BaCu2O2 (No. 141), negative charge carriers (e⁻) | HSE06+SOC | Seebeck coefficient at 600 K (doping 1e+18 per cm³) -471 μV/K | Seebeck coefficient at 600 K (doping 1e+19 per cm³) -277 μV/K | Seebeck coefficient at 600 K (doping 1e+20 per cm³) -109 μV/K
Sr2ThCu2S5 (No. 12) | rev-vdW-DF2 | hole mass (harmonic mean over directions) 0.680 m_e
C15b YMgNi4 | DFT-r2SCAN | permittivity at 633 nm (ε1) -11 | permittivity at 633 nm (ε2) 16
amorphous Hf64Al18Zr18 oxide | r2SCAN+rVV10 (remark: a learned potential made the glass) | mean Born charge (Al) 3.07 e | mean Born charge (Hf) 4.94 e | mean Born charge (O) -2.43 e | mean Born charge (Zr) 5.05 e
ordered Ga1.75Al0.25O3 (No. 2), Cr_{Ga} center, crystallographic site 2i, (x, y, z) = (0.09, 0.09, 0.7) | r2SCAN with HSE06 band edges | zero phonon line (electron capture at charge +2) 3.02 eV | relaxation energy (electron capture at charge +2) 0.99 eV | mean phonon energy (electron capture at charge +2) 87 meV | lower bound on the Huang Rhys factor (electron capture at charge +2) 11.5 | classical barrier to nonradiative capture (electron capture at charge +2) 1.03 eV | emission peak if radiative (electron capture at charge +2) 2.03 eV
La6Mg2P3S4 (No. 166) | r2SCAN+rVV10, for the best-conducting or the mean polarisation | energy of the lowest plasmon for the best-conducting or the mean polarisation 1.84 eV
Li2PbGeS4 (No. 121) | DFT-r2SCAN | strongest Raman line 364 cm-1 | strongest Raman line percent of area 30 | strongest Raman line efficiency 1200 ×10⁻⁹ per cm per sr | total Raman efficiency 4200 ×10⁻⁹ per cm per sr | mean electronic permittivity 6.70
Mo2S3 (P21/m) | revTPSS | lattice constant a 6.121 Å | lattice constant b 3.166 Å | lattice constant c 8.630 Å | cell angle β 102.92 degrees
SrSn(PO4)2 (No. 15) | DFT-r2SCAN | percent change of axes for 1 percent of volume (a) 0.58 | percent change of axes for 1 percent of volume (b) 0.08 | percent change of axes for 1 percent of volume (c) 0.50
marcasite FeTe2 | DFT-r2SCAN | field gradient Vzz (Fe) -2.43 ×10²¹ V/m² | field gradient's asymmetry (Fe) 0.53 | field gradient Vzz (Te) 34.3 ×10²¹ V/m² | field gradient's asymmetry (Te) 0.39; vs measured: field gradient asymmetry = 0.2 (for Fe, give or take 0.1, at 4.2 K, by Mössbauer spectroscopy in a field, on a polycrystal)
LiCmP4O12 (No. 15) | DFT-r2SCAN | sizes of spin moments (with spin-orbit coupling, Cm) 6.30 μB | net spin moment (with spin-orbit coupling) 6.84 μB per formula unit
Ca3Pd2Al3 (No. 62) | DFT-r2SCAN | plasma frequency 2.08 eV | rms Fermi velocity 2.84 ×10⁵ m/s | resistivity times mean free path 34.7 ×10⁻¹⁶ Ω m² | lowest plasma frequency 1.86 eV | highest plasma frequency 2.44 eV | resistivity times mean free path along best axis 27.6 ×10⁻¹⁶ Ω m²
44.9CaO–42.7SiO2–12.4Al2O3 glass (mol%) | r2SCAN+rVV10 (remark: a learned potential made the glass) | harmonic heat capacity (100 K) 0.289 J/(g K) | harmonic heat capacity (150 K) 0.445 J/(g K) | harmonic heat capacity (200 K) 0.568 J/(g K) | harmonic heat capacity (250 K) 0.664 J/(g K) | harmonic heat capacity (300 K) 0.741 J/(g K) | harmonic heat capacity (400 K) 0.851 J/(g K)
Na3Np4O12 (C2/c) | r2SCAN shifted to the HSE06 gap | onset of direct absorption at 1 per μm 2.90 eV | computed onset above band gap 0.10 eV | onset of direct absorption at 10 per μm 3.39 eV | direct absorption at 589 nm 0.00 per μm | efficiency of an ideal solar cell 0.5 μm thick by direct absorption 5.9 %
FrNpTe2 (No. 194) | r2SCAN+rVV10 | nearest neighbours (Np–Te) 3.18 Å | nearest neighbours (Fr–Te) 3.86 Å
NaMgF3 (No. 62), p-type carriers | HSE06+SOC (remark: The holes are so heavy that they may hop rather than move in bands, which the calculation assumes) | Seebeck coefficient at 600 K (doping 1e+18 per cm³) 937 μV/K | Seebeck coefficient at 600 K (doping 1e+19 per cm³) 739 μV/K | Seebeck coefficient at 600 K (doping 1e+20 per cm³) 540 μV/K | Seebeck coefficient at 600 K (doping 1e+21 per cm³) 342 μV/K
monoclinic LaMn7O12 | DFT-HSE06 | hole mass in the heaviest direction 3.5 m_e | hole density of states mass 1.4 m_e | effective density of valence states at 300 K 4.4e+19 per cm³
Ca6MgAg2 (No. 71) | DFT-r2SCAN | mean Bader basin volume (Ca) 20.9 Å³ | mean Bader basin volume (Mg) 66.1 Å³ | mean Bader basin volume (Ag) 52.3 Å³
Li2ScOsO6 (No. 14) | DFT-HSE06 | computed band gap 0.19 eV
Y3InN (No. 221) | DFT-r2SCAN | formation energy -1.18 eV/atom
AuCu3 (I4/mmm), (100) surface, 3.7 Å film | r2SCAN+SOC (remark: doubtful) | work function 4.88 eV
K2CuP3S9 (No. 14) | r2SCAN+rVV10 | mean electron effective mass 1.40 m_e
NiAs-type PtSb (P63/mmc) | DFT-PBEsol | formation energy -0.41 eV/atom; vs measured: formation enthalpy = -105 kJ/mol (298.15 K, direct synthesis calorimetry)
LaAg2Sn (No. 225) | DFT-r2SCAN | states at the Fermi level per eV per atom of its element (La 5d) 0.58 | states at the Fermi level per eV per atom of its element (La 4f) 0.19 | states at the Fermi level per eV per atom of its element (Ag 4d) 0.038 | states at the Fermi level per eV per atom of its element (Sn 5s) 0.10 | states at the Fermi level per eV per atom of its element (Sn 5p) 0.33
SrW2O6 (No. 12) | r2SCAN+U | elastic constant (C46) 19.4 GPa
BiAl2Se4 (No. 126) | r2SCAN+rVV10 | volume 27.0 Å³/atom
MnFeRu2 (No. 40), double counting: fixed, bands: pbesol, kelvin: 600 | PBEsol+DMFT at 600 K with a fixed double counting, paramagnetic | paramagnet's gap by DMFT 0.0 eV | mass enhancement by DMFT 1.52 | electronic heat capacity coefficient γ by DMFT, per formula unit 13.8 mJ/(mol K²) | paramagnet's largest lasting local moment along one axis by DMFT 0.59 μB | largest instantaneous local moment along one axis by DMFT 2.22 μB
Co2NiRh (No. 139) | DFT-r2SCAN | reflectance (450 nm) 66 % | reflectance (550 nm) 63 % | reflectance (633 nm) 66 % | reflectance (650 nm) 67 %
Ca3Mg2Cu2As4 (No. 164), T = 600 K | DFT-r2SCAN | lattice thermal conductivity (a) 2.4 W/(m K) | lattice thermal conductivity (b) 2.4 W/(m K) | lattice thermal conductivity (c) 1.3 W/(m K)
C12H12CoN10O10S2 (No. 2) | r2SCAN+rVV10 | hole mass (at 6° from b) 33 m_e
CuAl0.875Ga0.125Se2 (No. 122), random solid solution | DFT-HSE06 | computed band gap with spin-orbit coupling 2.09 eV | computed gap bowing 0.53 eV
RhTh2Br2 (No. 166) | r2SCAN+rVV10 | nearest neighbours (Rh–Th) 2.84 Å | nearest neighbours (Th–Br) 3.15 Å